Pd$_8$TeS [P-4], (001)-plane biaxial strain: -0.8% by GGA-PBEsol -> lowest Γ-point phonon frequency excluding acoustic modes (imaginary reported as negative) 63.69 cm-1
Cs$_2$HgPuCl$_6$ [Pmmn] by r2SCAN+rVV10 -> E$_{hull}$ 113 meV/atom, atomisation energy per atom 3.39 eV atom⁻¹, ρ$_{calc}$ 4.00 g/cm^3, ΔE$_f$ with SOC -2.008 eV atom⁻¹
ZrRh$_5$In$_2$ [I4/mmm] by r²SCAN -> DOS at E$_F$ 0.68 per eV per atom
CdTa$_2$O$_6$ [Imm2] by HSE06+BSE -> refractive index n at 589 nm with electron-hole interaction 2.435
Cu$_3$Sn [P6$_3$/mmc] by AM05 (remark: doubtful) -> density of states within about 0.2 eV of the Fermi energy 0.288 states/eV per atom
PtCl3I [C2/m], (001) biaxial strain, ε = -1.2% by PET-MAD-S 1.6+D3(BJ) (machine-learned potential) -> lowest Γ-point phonon frequency excluding acoustic modes (imaginary reported as negative) 53.56 cm-1
Ge$_5$SSe$_2$Te$_2$ [R3m], (0001)-plane biaxial strain: +1% by r²SCAN -> lowest Γ-point phonon frequency excluding acoustic modes (imaginary reported as negative) 34.31 cm-1
DyZn$_3$ [Pnma] by r²SCAN -> Dy 5d projected DOS at the Fermi level (states/eV per Dy atom) 0.97, Zn 3d projected DOS at the Fermi level (states/eV per Zn atom) 0.010
CaTiNbIr$_2$ [I-4m2], calcium-site barium, on 1 of 5 sublattice sites by GGA-PBEsol -> density of states within about 0.4 eV of the Fermi energy 0.664 states/eV per atom
SnCl$_2$ [Fm-3m] by r2SCAN+rVV10 -> energy per atom referenced to the Pnma structure 70.73 meV/atom
Li4(O2)9 [P21/c] by r²SCAN -> average volume of lithium atoms by Bader partitioning 3.3 Å³, average volume of oxygen atoms by Bader partitioning 15.8 Å³
film of cubic BN (110) on single-layer HfS$_2$ by r2SCAN+rVV10 (remark: an idealized interface; this method failed its lab check) -> inverse interface capacitance with both electronic and lattice screening 10.7 m²/F, interface contribution to EOT (relaxed ions) 3.7 Å
InGa$_2$F$_9$ [P321] by r²SCAN (remark: signs depend on the cell's orientation) -> electronic contribution to the Pockels coefficient r$_{41}$ 0.00 pm/V, electronic contribution to the Pockels coefficient r$_{11}$ -0.14 pm/V
Zr$_2$VCo$_3$ [R-3m], neutral zirconium vacancy, calculated in a cell of 24 atoms by GGA-PBEsol -> mean outward NN displacement Δr around the defect -0.081 Å, max. displacement of host atoms 1.267 Å
(H$_3$O)$_2$C$_2$O$_2$N$_8$ [C2/m] by r2SCAN+rVV10 -> E$_{hull}$ 440 meV/atom, atomisation energy per atom 4.16 eV atom⁻¹, ρ$_{calc}$ 2.00 g/cm^3
Y2Sc4InN7 [Imm2], neutral N vacancy (site 4 of 7), 28-atom cell by r²SCAN -> mean outward NN displacement Δr around the defect 0.100 Å, max. displacement of host atoms 0.124 Å
InSnTe [R-3m] by r2SCAN+rVV10 -> G 15 GPa, Young's modulus (Y) 38 GPa
Ba$_3$WO$_5$Cl$_2$ [Cmcm] by r²SCAN -> electron occupation of the 5p subshell per barium atom 5.9, centre of gravity of the occupied Ba 5p states with respect to the top of the valence band -10.62 eV, electron occupation of the 5d subshell per tungsten atom 3.1, centre of gravity of the occupied W 5d states with respect to the top of the valence band -3.82 eV, electron occupation of the 2p subshell per oxygen atom 5.1, centre of gravity of the occupied O 2p states with respect to the top of the valence band -2.00 eV
TiAu$_4$Zn [C2/m] by r²SCAN -> 44 component of the elastic stiffness tensor in Voigt notation 64.8 GPa, 55 component of the elastic stiffness tensor in Voigt notation 41.6 GPa, 66 component of the elastic stiffness tensor in Voigt notation 69.9 GPa, 15 component of the elastic stiffness tensor in Voigt notation -5.3 GPa, 25 component of the elastic stiffness tensor in Voigt notation -9.7 GPa, 35 component of the elastic stiffness tensor in Voigt notation 21.9 GPa
Mn2AlC [R3m] by r²SCAN -> lightness in the CIE L*a*b* color space 77, CIE a* 0.00, CIELAB b* (+ yellow, − blue) 4, CIELAB chroma 4
Ge3Si [Pmma], -1.5% biaxial strain in the (010) plane by rSCAN -> calculated direct gap E$_g$,dir 0.553 eV
Ag$_2$PbGeS$_4$ [Ama2] by r2SCAN shifted to the HSE06 gap -> calculated excess of the optical onset over the energy gap 0.13 eV, E$_{onset}$ (direct absorption, α = 10/μm) 3.05 eV, direct absorption coefficient at 589 nm 0.00 per μm, limiting efficiency of a 0.5-micrometre-thick solar cell based on the direct absorption spectrum 13.3 %
Nb$_2$CuSn [P4/mmm] by r²SCAN -> mean atomic volume 17.1 Å³ per atom
Sc$_3$RhAl$_2$ [P4/mmm] by r²SCAN -> electron occupation of the 3d subshell per scandium atom 1.9, occupied Sc 3d band centre relative to E$_F$ -2.10 eV, electron occupation of the 4d subshell per rhodium atom 8.4, occupied Rh 4d band centre relative to E$_F$ -2.87 eV, electron occupation of the 3p subshell per aluminum atom 2.4, occupied Al 3p band centre relative to E$_F$ -2.60 eV
NaBi(CO3)2 [C2/c] by r²SCAN -> conduction-band density-of-states effective mass 3.1 m0, effective conduction band density of states (300 K) 1.4e+20 cm⁻³, CB1–CB2 separation 0.16 eV, valence-band hole effective mass 4.2 m0, valence-band density-of-states effective mass 7.0 m0, N$_V$ (300 K) 4.6e+20 cm⁻³
elpasolite Cs$_2$NaInCl$_6$ by HSE -> calculated direct gap E$_g$,dir 4.539 eV; vs experimental value: optical gap = 4.9 eV (powder, UV-vis absorption)
amorphous Sb$_2$Se$_3$ by r2SCAN+rVV10 (remark: a learned potential made the glass) -> volumetric mass density 5.209 g/cm^3, Young's modulus (Y) 18.212 GPa, mean coordination number 2.543, mean bond length 2.641 Å, formation energy per atom (E$_{form}$) -0.195 eV atom⁻¹
BaPtBi$_3$ [Pmn2$_1$] by r2SCAN+rVV10 -> unscreened intraband plasma energy 3.43 eV, minimum Drude plasma frequency over polarization directions 3.17 eV, lowest plasmon energy 10.48 eV, solar absorptivity of the opaque material 43 %, luminous transmittance of a 10 nm thick film 26 %, width of the energy range where the principal components of Re ε differ in sign 0.00 eV
PbSn$_3$Te$_4$ [Pm-3m], electrons by HSE06 + SOC -> thermopower at 600 K for a doping level of 1e+18 cm⁻³ 25 μV/K, thermopower at 600 K for a doping level of 1e+19 cm⁻³ -4 μV/K, thermopower at 600 K for a doping level of 1e+20 cm⁻³ -75 μV/K, thermopower at 600 K for a doping level of 1e+21 cm⁻³ -82 μV/K
Fr$_4$SnTe$_4$ [P-43m] by r2SCAN+rVV10 -> formation energy -0.96 eV atom⁻¹
Ru$_2$P$_2$S [P-3m1] by r2SCAN+rVV10 -> formation energy -0.37 eV atom⁻¹
Ba$_4$Lu$_6$O$_{13}$ [Iba2] by DD-r2SCANH with spin-orbit coupling -> E$_g$^dir − E$_g$ (DD-r2SCANH) 0.00 eV